{"formula": "Br6SnTi", "sg": "Fm-3m", "xc": "SevenNet-0 (machine-learned potential)", "formation enthalpy [eV per atom]": -1.08}
{"formula": "CoMgO6Te", "sg": "P-31c", "xc": "r2SCAN+U", "formation enthalpy [eV per atom]": -1.54}
{"formula": "PScTe", "sg": "P4/nmm", "xc": "r2SCAN+D4", "formation enthalpy [eV per atom]": -1.10}
{"formula": "Mg3OSe2", "sg": "Immm", "xc": "DFT-PBEsol", "formation enthalpy [eV per atom]": -1.53}
{"formula": "Mg2Si", "sg": "Fm-3m", "xc": "BEEF-vdW", "formation enthalpy [eV per atom]": -0.13, "experiment": "formation enthalpy -67 kJ/mol"}
{"formula": "LaLi4Te4", "sg": "P-3m1", "xc": "r2SCAN+D4", "formation enthalpy [eV per atom]": -1.19}
{"formula": "Y3Pt4Ga2", "sg": "C2/m", "xc": "DFT-r2SCAN", "formation enthalpy [eV per atom]": -1.19}
{"formula": "Al2AsPRb2", "sg": "P2/c", "case": "SL with (m, n) = (2, 2)", "xc": "rSCAN", "remark": "doubtful: it includes the strain energy of another functional's geometry", "formation enthalpy [eV per atom]": -0.57}
{"formula": "KLiNaS4V", "sg": "I-4", "xc": "DFT-r2SCAN", "formation enthalpy [eV per atom]": -1.30}
{"formula": "SiTa2V3", "sg": "R-3m", "xc": "DFT-r2SCAN", "formation enthalpy [eV per atom]": -0.37}
{"formula": "In9Mg11Ni4", "sg": "Cmmm", "xc": "DFT-r2SCAN", "formation enthalpy [eV per atom]": -0.14}
{"formula": "AuIn2", "sg": "I4/mcm", "xc": "DFT-r2SCAN", "formation enthalpy [eV per atom]": -0.19, "experiment": "AuIn2 (Fm-3m): formation enthalpy -18 kcal/mol (298.15 K)"}